First-principles data

Holes in ordered Sn<sub>0.5</sub>Ge<sub>0.5</sub>O<sub>2</sub> in I4<sub>1</sub>md, no. 109 was studied in HSE06+SOC, where its Seebeck coefficient (1e+18 cm⁻³ doping, 600 K) equals 637 μV K⁻¹, its Seebeck coefficient (1e+19 cm⁻³ doping, 600 K) equals 439 μV K⁻¹, its Seebeck coefficient (1e+20 cm⁻³ doping, 600 K) equals 247 μV K⁻¹ and its Seebeck coefficient (1e+21 cm⁻³ doping, 600 K) equals 96 μV K⁻¹. cubic CaMn<sub>7</sub>O<sub>12</sub> was studied in r2SCAN+U, where its shear modulus μ equals 82.7 GPa, its tensile modulus equals 218 GPa, its Poisson's ratio ν equals 0.32, its mass per unit volume equals 5.08 g cm⁻³, its hydrostatic bulk modulus equals 200 GPa and its A<sub>U</sub> equals 0.04. Experimentally, CaMn7O12 (rhombohedral quadruple perovskite, R-3) has a bulk modulus of 190 GPa (single crystal, 300 K, high-pressure single-crystal XRD). Pt<sub>4</sub>Cu<sub>7</sub> in P-1, no. 2 was studied in DFT (r2SCAN), where its N(E<sub>F</sub>) including spin-orbit coupling equals 0.47 per eV per atom and its SOC-corrected cohesive energy equals 4.47 eV per atom. Within DFT (r2SCAN), Y<sub>2</sub>Cu<sub>7</sub>Al in P-4m2, no. 115 is found to have an absorption cross section per particle volume (C<sub>abs</sub>/V) for a small sphere immersed in water, 400 to 700 nm of 28 μm²/μm³ and an absorption cross section per particle volume (C<sub>abs</sub>/V) for a small sphere immersed in water, 700 to 1350 nm of 3.0 μm²/μm³. Sc3Mg2Zr in P4/mmm was studied in DFT (r2SCAN), where its single-crystal elastic constant C11 equals 112 GPa, its single-crystal elastic constant C12 equals 11.7 GPa, its single-crystal elastic constant C13 equals 48.0 GPa, its single-crystal elastic constant C33 equals 70.6 GPa, its single-crystal elastic constant C44 equals 59.7 GPa and its single-crystal elastic constant C66 equals 18.9 GPa. Within DFT (r2SCAN), Ta<sub>2</sub>NbC<sub>2</sub> in C2/c, no. 15 is found to have a closest Ta–C contact distance of 2.13 Å and a closest Nb–C contact distance of 2.15 Å. Within r2SCAN+rVV10, Ba<sub>2</sub>Ca<sub>2</sub>BiPO in I4mm, no. 107 is found to have a distance to the convex hull of 21 meV per atom, a cohesive energy per atom of 4.40 eV per atom, a mass per unit volume of 5.13 g cm⁻³ and a formation energy E<sub>f</sub> calculated with spin–orbit coupling (SOC) of -1.845 eV per atom. Sc<sub>4</sub>Cu<sub>2</sub>AgAl in R-3m, no. 166 was studied in DFT (r2SCAN), where its scandium 3d density of states at the Fermi energy per eV per scandium atom equals 0.89, its copper 3d density of states at the Fermi energy per eV per copper atom equals 0.14, its silver 4d density of states at the Fermi energy per eV per silver atom equals 0.048 and its aluminum 3p density of states at the Fermi energy per eV per aluminum atom equals 0.33. SrBi<sub>2</sub>O<sub>3</sub>(TeO<sub>3</sub>) in R3, no. 146 was studied in DFT (r2SCAN), where its pressure coefficient of the band gap dE_g/dP equals -191 meV/GPa, its calculated bandgap volume deformation potential α<sub>V</sub> equals 3.73 eV, its calculated hydrostatic deformation potential of the lowest direct gap (dE/d ln V) equals 3.06 eV and its hydrostatic bulk modulus equals 19.6 GPa. Within DFT (r2SCAN), Sr<sub>2</sub>RuIrO<sub>6</sub> in R-3, no. 148 is found to have a principal EFG component V<sub>zz</sub> at the Sr site of 4.05 ×10²¹ V/m², a Sr quadrupolar asymmetry parameter η<sub>Q</sub> of 0.00, an absolute value of the nuclear quadrupole coupling constant of strontium of 29.9 MHz, a highest ν<sub>NQR</sub>(Sr) of 4.98 MHz and a Ru quadrupolar asymmetry parameter η<sub>Q</sub> of 0.00. Within r2SCAN+rVV10, RbCd<sub>2</sub>InBr<sub>6</sub> in C2/c, no. 15 is found to have a closest Cd–Br contact distance of 2.61 Å, a closest In–Br contact distance of 3.15 Å and a closest Rb–Br contact distance of 3.42 Å. Holes in Cu<sub>2</sub>ZnSiTe<sub>2</sub>Se<sub>2</sub> in C2, no. 5 was studied in r2SCAN+SOC (remark: The undoped crystal's own electrons and holes change the coefficient by 10 μV/K or more up to 10¹⁸ per cm³ at 600 K and up to 10¹⁹ at 900 K, and the second set's often at heavier doping and lower temperature too. Those values, of which some even have their sign reversed, hang on the gap, and on giving electrons and holes the same relaxation time. r2SCAN usually makes a gap too narrow. HSE06 gives these bands a gap of 1.24 eV), where its maximum power factor per unit relaxation time (PF/τ) for Seebeck magnitudes ≥ 100 μV/K at 300 K equals 7.5 ×10¹⁰ W/(m K² s).